DFT results

We ran r2SCAN meta-GGA on V5Al2 (space group C2/m) (remark: The state that began with all its spins parallel has moments of quite other sizes and reversed spins on V3, and lies 24 meV per spin above this order in r2SCAN, which is far less than spins in those directions do in the model. So its spins don't follow the model, and none of these values can be relied on) and found that its antiferromagnetic transition temperature is 439 K, its mean-field estimate of the ordering temperature is 666 K, its ΘCW is -882 K, its magnon bandwidth W is 418 meV, its spin-wave velocity vsw (maximum) is 120 km/s and its velocity of the slowest spin waves is 61 km/s.

We ran r2SCAN meta-GGA on the sodium manganese sulfide Na2MnS3 (space group C2/m, #12) and found that its antiferromagnetic transition temperature is 65 K, its mean-field estimate of the ordering temperature is 120 K, its ΘCW is -29 K, its magnon bandwidth W is 25 meV and its spin-wave velocity vsw (maximum) is 9.7 km/s.

Experiment gives LiFe2F6 (P42nm) a Néel temperature of 105 K (by neutron diffraction, on a powder). We ran r2SCAN+U on the lithium iron fluoride LiFe2F6 (space group P4_2nm, #102) and found that its antiferromagnetic transition temperature is 97 K, its mean-field estimate of the ordering temperature is 157 K, its ΘCW is -129 K, its magnon bandwidth W is 21 meV, its spin-wave velocity vsw (maximum) is 5.4 km/s and its velocity of the slowest spin waves is 3.2 km/s.

When MnSiN2 (Pna21) is measured, the Néel temperature is 490 K. We ran r2SCAN meta-GGA on MnSiN2 (space group Pna2_1, #33) and found that its antiferromagnetic transition temperature is 529 K, its mean-field estimate of the ordering temperature is 891 K, its ΘCW is -1090 K, its magnon bandwidth W is 99 meV and its spin-wave velocity vsw (maximum) is 33 km/s.

When MnBF5 (space group C2/c, #15) is calculated with r2SCAN+U, the antiferromagnetic transition temperature is 8.9 K, the mean-field estimate of the ordering temperature is 39 K, the ΘCW is -40 K, the magnon bandwidth W is 4.1 meV, the spin-wave velocity vsw (maximum) is 2.3 km/s and the velocity of the slowest spin waves is 0.13 km/s.

We ran r2SCAN+U on NiSO4·H2O (space group C2/c) and found that its antiferromagnetic transition temperature is 8.0 K, its mean-field estimate of the ordering temperature is 13 K, its ΘCW is -9.9 K, its magnon bandwidth W is 3.7 meV, its spin-wave velocity vsw (maximum) is 1.5 km/s and its velocity of the slowest spin waves is 0.64 km/s.

When FeH2Cl2 (space group Cccm, #66) is calculated with r2SCAN+U+rVV10, the antiferromagnetic transition temperature is 43 K, the mean-field estimate of the ordering temperature is 98 K, the ΘCW is -103 K, the magnon bandwidth W is 13 meV, the spin-wave velocity vsw (maximum) is 5.4 km/s and the velocity of the slowest spin waves is 0.70 km/s.

When the rubidium silver manganese bromide Rb2AgMnBr5 (space group Cmc2_1, #36) is calculated with r2SCAN+U+rVV10, the antiferromagnetic transition temperature is 5.3 K, the mean-field estimate of the ordering temperature is 35 K, the ΘCW is -35 K, the magnon bandwidth W is 3.7 meV and the spin-wave velocity vsw (maximum) is 2.4 km/s.

Measurements on Ba2MnMoO6 (Fm-3m) find a Néel temperature of 9.37 K (for Mn, of the Mn moments, though 7.9 K by muon spin relaxation, by neutron diffraction, on a powder). When double perovskite Ba2MnMoO6 (space group Fm-3m) is calculated with r2SCAN+U, the antiferromagnetic transition temperature is 11 K, the mean-field estimate of the ordering temperature is 21 K, the ΘCW is -73 K and the magnon bandwidth W is 4.9 meV.

When the lanthanum manganese tin oxide La2MnSnO6 (space group R-3, #148) is calculated with r2SCAN+U, the antiferromagnetic transition temperature is 6.0 K, the mean-field estimate of the ordering temperature is 16 K, the ΘCW is -45 K, the magnon bandwidth W is 3.2 meV and the spin-wave velocity vsw (maximum) is 2.0 km/s.

When Mn2SiO4 (Pnma) is measured, the Néel temperature is 50 K (orthorhombic) and the Curie-Weiss temperature is -163 K (orthorhombic). When alpha-Mn2SiO4 is calculated with r2SCAN+U, the antiferromagnetic transition temperature is 47 K, the mean-field estimate of the ordering temperature is 76 K and the ΘCW is -117 K.

We ran r2SCAN meta-GGA on the barium lanthanum copper oxide Ba2LaCu3O6 (space group P4/mmm, #123) and found that its antiferromagnetic transition temperature is 180 K, its mean-field estimate of the ordering temperature is 332 K, its ΘCW is -308 K, its magnon bandwidth W is 400 meV and its spin-wave velocity vsw (maximum) is 120 km/s.